r2SCAN+rVV10 run on Cs2MnSnSe4 (Fddd) finished: atomic volume = 35.0 Å³/atom
r2SCAN+D4 run on Ir3Ho4 (R-3m) finished: intermediate principal plasma energy normalized to the largest = 1, α_sol (flat surface) = 44 %, reflectance difference between polarizations at 1064 nm = 4 points
DFT (r2SCAN) run on K4(H6TeO6)(P4O12)·2H2O(11-1) slab (C2/c), HO (out of KHO) termination above half a layer of H, O, H (out of HOP), HO (out of HO3), O (out of KH2O), TeO (out of TeO2), KH2 (out of KH2O), HO3, OP (out of HOP) and O, from the bulk band edges finished: conduction band minimum below the vacuum level = 2.46 eV
r2SCAN+rVV10 run on SrSn5Br12 (C2/m) finished: formation energy relative to the convex hull = 53 meV atom⁻¹, energy of cohesion = 3.10 eV/atom, calculated density = 4.42 g/cm3, E_form (SOC) = -1.034 eV/atom
DFT (r2SCAN) run on EuNaRb2F6 (I4/m) finished: average volume of rubidium atoms by Bader partitioning = 25.9 Å^3, average volume of sodium atoms by Bader partitioning = 7.9 Å^3, average volume of europium atoms by Bader partitioning = 14.8 Å^3, average volume of fluorine atoms by Bader partitioning = 17.1 Å^3
PET-OMat-S (machine-learned potential) run on Hf3Zr3PtLi (R3) finished: Hill shear modulus = 13.28 GPa, VRH-averaged elastic modulus E = 38.07 GPa, elastic stiffness c11 = 114.0 GPa, elastic stiffness c12 = 76.44 GPa, elastic stiffness c13 = 94.64 GPa, elastic stiffness c33 = 101.8 GPa
r2SCAN+rVV10 run on Ag2BaSiTe2Se2 (C2) finished: electric field gradient V_zz at Ag = -11.7 ×10²¹ V/m², Ag quadrupolar asymmetry parameter η_Q = 0.46, electric field gradient V_zz at Ba = -3.38 ×10²¹ V/m², Ba quadrupolar asymmetry parameter η_Q = 0.06, unsigned quadrupole coupling constant (QCC) of Ba = 19.3 MHz, highest nuclear quadrupole resonance frequency of barium = 9.64 MHz
hybrid DFT (HSE06) run on YLiS2 (I41/amd) finished: atomic volume = 20.4 Å³/atom
r2SCAN+U run on CrSrKO4 (Pnma) finished: Cr atomic magnetic moment μ(Cr) = 0.76 μ_B
DFT (r2SCAN) run on Tm3CuSiS7 (P63) finished: enthalpy of formation = -1.74 eV/atom
DFT (r2SCAN) run on ZrCuSiAs (P4/nmm), (102) surface finished: surface energy = 1.35 J m⁻²
r2SCAN with spin–orbit coupling run on tantalum dioxide (I41/a) (remark: The undoped crystal's own electrons and holes change the coefficient by 10 μV/K or more up to 10¹⁸ per cm³ at 300 K, up to 10²⁰ at 600 K and up to 10²⁰ at 900 K, and the second set's often at heavier doping and lower temperature too. Those values, of which some even have their sign reversed, hang on the gap, and on giving electrons and holes the same relaxation time. r2SCAN usually makes a gap too narrow. HSE06 gives these bands a gap of 1.07 eV) finished: intrinsic Seebeck coefficient along the a axis at room temperature = -659 uV/K, intrinsic Seebeck coefficient along the a axis at 600 K = -410 uV/K, intrinsic Seebeck coefficient along the a axis at 900 K = -323 uV/K, Seebeck tensor component S_cc at 600 K without doping = 18 uV/K, Seebeck tensor component S_cc at 900 K without doping = -15 uV/K
DFT (PBEsol) run on Zn3Mg3S2Te3Se (Cm), -1% [010] uniaxial strain finished: calculated bandgap = 1.36 eV
DFT (r2SCAN) run on ZnSr2S3 (Pnma), 300 K finished: intragrain lattice thermal conductivity along a for a grain size of 100 nm = 1.3 W/m·K, phonon thermal conductivity in the b direction inside one 100 nm grain = 2.4 W/m·K, lattice thermal conductivity along the c axis within a single 100 nm grain = 1.1 W/m·K
DFT (r2SCAN) run on carbon occupying the arsenic site at the boundary between the AlAs layer and the underlying GaAs(001), sheet concentration of 0.78×10¹⁴ atoms/cm² finished: interface segregation energy with respect to a bulk-like site in GaAs = -0.53 eV, interface segregation energy with respect to a bulk-like site in AlAs = -0.15 eV
DFT (r2SCAN) run on AuPtPdB (R3m) (remark: metallic, and in good metals electrons carry most of the heat) finished: Pugh's ratio B/G = 4.12, longitudinal wave velocity = 3.89 km s⁻¹, shear sound velocity = 1.67 km s⁻¹, average sound velocity = 1.88 km s⁻¹, Debye temperature (Θ_D) = 230 K, κ_min = 0.68 W/m·K
PET-OMat-S+D3(BJ) (machine-learned potential) run on ordered In0.25Ga0.25Al0.5P0.5Sb0.25As0.25 (Cm), -1% biaxial strain parallel to (010) finished: atomic volume = 23.8 Å³/atom
r2SCAN+rVV10 run on GaAg5Te6 (C2/m) finished: E_F-referenced center of mass of the occupied Te 5s partial DOS = -11.33 eV, Te 5p orbital occupancy per atom = 4.5, E_F-referenced center of mass of the occupied Te 5p partial DOS = -2.86 eV
vdW-DF2 run on yttrium platinum antimonide (F-43m) finished: lattice parameter a = 6.816 angstrom; vs lab value: a = 6.516 Å (diffraction)
DFT (r2SCAN) run on GaZn3Ba2 (Fmmm) finished: unscreened plasma energy of the conduction electrons = 3.28 eV, minimum unscreened plasma energy over polarizations = 2.61 eV, first (lowest) plasmon energy = 9.51 eV, −ε_1/ε_2 at 633 nm = 1.0, solar absorptance of an opaque sample = 40 %, T_vis of a 10 nm film = 54 %
hybrid DFT (HSE06) run on SnPt3O8 (R-3m) finished: enthalpy of formation = -0.70 eV/atom
rSCAN run on Bi2CN2O2 (P-3m1), +2.4% biaxial strain in the (10-10) plane finished: calculated lowest direct band-gap energy E_dir = 2.524 eV
DFT-LDA run on ordered Ga0.5Al0.5P0.75As0.25 (P3m1) finished: enthalpy of formation = -0.47 eV/atom
HSE06 with spin–orbit coupling run on stannite HgCu2SiTe4 (I-42m), mobile holes (h⁺) finished: absolute Seebeck coefficient S(T = 900 K) at doping level N = 1e+18 cm⁻³ = 144 uV/K, absolute Seebeck coefficient S(T = 900 K) at doping level N = 1e+19 cm⁻³ = 384 uV/K, absolute Seebeck coefficient S(T = 900 K) at doping level N = 1e+20 cm⁻³ = 212 uV/K, absolute Seebeck coefficient S(T = 900 K) at doping level N = 1e+21 cm⁻³ = 91 uV/K
r2SCAN+U shifted to the HSE06 gap run on α-cobalt(II) sulfate finished: refractive index along the a axis at 589 nm = 1.72, refractive index at 589 nm for light polarized along b = 1.75, refractive index at 589 nm for light polarized along c = 1.74
HSE06 with spin–orbit coupling run on barium dititanate (Pnma), electron carriers finished: absolute Seebeck coefficient S(T = 300 K) at doping level N = 1e+18 cm⁻³ = -606 uV/K, absolute Seebeck coefficient S(T = 300 K) at doping level N = 1e+19 cm⁻³ = -408 uV/K, absolute Seebeck coefficient S(T = 300 K) at doping level N = 1e+20 cm⁻³ = -217 uV/K
DFT (r2SCAN) run on ZrSc3N (P-3m1) (remark: the magnetic order is undecided) finished: total magnetic moment per atom = 0.27 μ_B/atom
DFT (r2SCAN) run on UAl4 (Imma) finished: ρλ product along the least favorable axis = 46.2 ×10⁻¹⁶ Ω m²
DFT (r2SCAN) run on Al2Au3Ti4 (C2/m) finished: calculated bandgap = 0.00 eV
DFT (r2SCAN) run on Pt5Mg2Ge (Pbam) finished: Pt-5d N(E_F) per eV per Pt atom = 0.094, Ge-4s N(E_F) per eV per Ge atom = 0.024, Ge-4p N(E_F) per eV per Ge atom = 0.13
HSE06 with spin–orbit coupling run on cubic antiperovskite BiSr3N, electron carriers finished: absolute Seebeck coefficient S(T = 300 K) at doping level N = 1e+18 cm⁻³ = -394 uV/K, absolute Seebeck coefficient S(T = 300 K) at doping level N = 1e+19 cm⁻³ = -207 uV/K, absolute Seebeck coefficient S(T = 300 K) at doping level N = 1e+20 cm⁻³ = -76 uV/K
DFT (r2SCAN) run on Ni2Au7 (P-31m), -0.5% [1-100] uniaxial strain finished: density of states within about 0.2 eV of the Fermi energy = 0.588 states/eV per atom, energy difference ΔE with respect to the unstrained lattice = 0.109 meV atom⁻¹, uniaxial stress (+ tensile, − compressive) = -0.398 GPa